DFT results

1. Be2BO3I (space group R-3c): r2SCAN mean Bader charge (Be) 1.75 e, mean Bader charge (B) 2.44 e, mean Bader charge (O) -1.72 e, mean Bader charge (I) -0.79 e
2. Zr6CoGa2H10 (space group P-62c): r2SCAN mean Bader charge (Zr) 1.48 e, mean Bader charge (Co) -0.11 e, mean Bader charge (Ga) -1.13 e, mean Bader charge (H) -0.65 e
3. ZnPt2MgSr (space group I-4m2): r2SCAN electrons per atom (filled shells, Pt 5d) 9.5, band centre from the Fermi level (filled shells, Pt 5d) -3.11 eV, electrons per atom (filled shells, Zn 3d) 10, band centre from the Fermi level (filled shells, Zn 3d) -7.20 eV
4. MnCoNi10 (space group C2/m): PBEsol bulk modulus 224 GPa
5. Ca2BN2Cl (space group Pnma): r2SCAN calculated least direct gap 3.92 eV [expt.: band gap 3.99 eV (powder, diffuse reflectance)]
6. NiAs-type BiNi: PBEsol shear modulus 43 GPa, Young's modulus 114 GPa
7. VThN3 (space group R3c): HSE06 calculated least direct gap 2.13 eV
8. MnBaTeO6 (space group P312): r2SCAN+U mean Bader basin volume (Ba) 25.8 Å³, mean Bader basin volume (Mn) 6.8 Å³, mean Bader basin volume (Te) 8.7 Å³, mean Bader basin volume (O) 15.1 Å³
9. C10H10BiN11 (space group Cmc21): HSE06 calculated band gap 3.94 eV
10. Hg3BeS4 (space group P-43m): HSE06 lowest optical phonon at the zone centre (negative if imaginary) 30.19 cm⁻¹
11. Ta2VCo3 (space group R-3m): HSE06 elastic constant C33 494.3 GPa, elastic constant C44 89.09 GPa, highest zone-centre vibration of the computed cell 357.3 cm⁻¹, Poisson's ratio (Hill average) 0.291, longitudinal speed of sound in a polycrystal 5.833 km/s, transverse speed of sound in a polycrystal 3.169 km/s
12. AlYSe3 (space group P21/c): an estimate of Ce³⁺'s light (r2SCAN+U ΔSCF and a learned potential's force constants) estimated Stokes shift of Ce³⁺ 0.22 eV, estimated width of each of Ce³⁺'s two emission bands at 300 K 182 meV
13. Bi2MgYbRb2 (space group P-4m2): r2SCAN+rVV10 electrons per atom (filled shells, Rb 4p) 6.0, band centre from the valence band top (filled shells, Rb 4p) -13.10 eV, electrons per atom (filled shells, Yb 5d) 1.8, electrons per atom (filled shells, Yb 4f) 13.9, band centre from the valence band top (filled shells, Yb 4f) -0.05 eV, electrons per atom (filled shells, Bi 6s) 1.7
14. RhPbNaF6 (space group P42nm): r2SCAN field gradient Vzz (Na) 0.40 ×10²¹ V/m², field gradient's asymmetry (Na) 0.54, quadrupole coupling size (Na) 1.01 MHz, highest NQR line (Na) 0.530 MHz, field gradient Vzz (Pb) 8.30 ×10²¹ V/m², field gradient's asymmetry (Pb) 0.18
15. Zr2La2O7 pyrochlore, native La interstitial: r2SCAN with HSE06 band edges (remark: further charges may be stable) zero phonon line (hole capture at charge +1) 4.03 eV, relaxation energy (hole capture at charge +1) 0.85 eV, mean phonon energy (hole capture at charge +1) 62 meV, classical barrier to nonradiative capture (hole capture at charge +1) 2.99 eV, emission peak if radiative (hole capture at charge +1) 3.18 eV, emission width at 300 K (hole capture at charge +1) 0.59 eV
16. FeIrTe4 (space group P21/c): r2SCAN nearest neighbours (Ir–Te) 2.68 Å, nearest neighbours (Fe–Te) 2.69 Å
17. ZnAgY2As2O2 (space group P-4m2): r2SCAN absorption of a small sphere in water (400 to 700 nm) 2.7 μm²/μm³, absorption of a small sphere in water (700 to 1350 nm) 17 μm²/μm³
18. Pt6NiV2 (space group Fmmm): r2SCAN field gradient Vzz (V) -1.74 ×10²¹ V/m², field gradient's asymmetry (V) 0.55, quadrupole coupling size (V) 2.19 MHz, highest NQR line (V) 0.454 MHz, field gradient Vzz (Ni) 1.16 ×10²¹ V/m², field gradient's asymmetry (Ni) 0.49
19. Sc3AuN (space group Pm-3m): r2SCAN mean Bader charge (Sc) 1.61 e, mean Bader charge (Au) -2.81 e, mean Bader charge (N) -2.01 e
20. Sc2RbCl7 (space group Cmmm): PBEsol lowest optical phonon at the zone centre (negative if imaginary) 42.62 cm⁻¹, mean electronic relative permittivity 3.792, long-wavelength refractive index (mean over directions) 1.947
21. Sr2FeAlO6 (space group P4/mmm): r2SCAN+U plasma frequency 2.92 eV, rms Fermi velocity 3.66 ×10⁵ m/s, resistivity times mean free path 24.7 ×10⁻¹⁶ Ω m², lowest plasma frequency 1.81 eV, highest plasma frequency 3.35 eV, resistivity times mean free path along best axis 20.7 ×10⁻¹⁶ Ω m²
22. Ta3Rb2S6 (space group Cmc21): r2SCAN states at the Fermi level 0.29 per eV per atom
23. KFe3H4P3O12F2 (space group C2/c): r2SCAN+U mean Bader charge (K) 0.91 e, mean Bader charge (Fe) 1.57 e, mean Bader charge (H) 0.66 e, mean Bader charge (P) 3.88 e, mean Bader charge (O) -1.52 e, mean Bader charge (F) -0.82 e
24. Fe2TaZr (space group P4/mmm), same cell size and shape as ZrTaRu2: HISS calculated band gap 0.00 eV
25. NbLiCs2S4 (space group P-1), mobile holes (h⁺): r2SCAN + spin-orbit coupling Seebeck coefficient at 300 K (doping 1e+18 per cm³) 671 μV/K, Seebeck coefficient at 300 K (doping 1e+19 per cm³) 473 μV/K, Seebeck coefficient at 300 K (doping 1e+20 per cm³) 279 μV/K, Seebeck coefficient at 300 K (doping 1e+21 per cm³) 116 μV/K
26. β-TaON: r2SCAN mean electron effective mass 0.98 electron masses
27. Ga2In2Zn4SrBa (space group Amm2): r2SCAN+rVV10+SOC (remark: doubtful) density of states within about 0.2 eV of the Fermi level 0.354 states/eV per atom
28. Cu3K2FrP2 (space group R-3m): r2SCAN+rVV10 electron density of states mass 0.54 m_e, effective density of conduction states at 300 K 9.9e+18 per cm³, distance to the next conduction band 0.45 eV, hole mass 1.0 m_e, hole density of states mass 2.0 m_e, effective density of valence states at 300 K 7.1e+19 per cm³
29. Ni2PtSe6 (space group C2/m): r2SCAN+rVV10 electrons per atom (filled shells, Ni 3d) 8.6, band centre from the Fermi level (filled shells, Ni 3d) -2.88 eV, electrons per atom (filled shells, Pt 5d) 8.4, band centre from the Fermi level (filled shells, Pt 5d) -4.39 eV, electrons per atom (filled shells, Se 4p) 4.3, band centre from the Fermi level (filled shells, Se 4p) -3.87 eV
30. CsClF6 (space group R-3m): SCAN0 calculated smallest direct gap 5.591 eV, median energy of the optical transitions 9.320 eV
31. Sb2Te2Se (space group R3m): r2SCAN and r2SCAN+rVV10 static dielectric constant 198.0
32. UOIBr (space group Pc): r2SCAN+rVV10 volume 25.8 Å³ per atom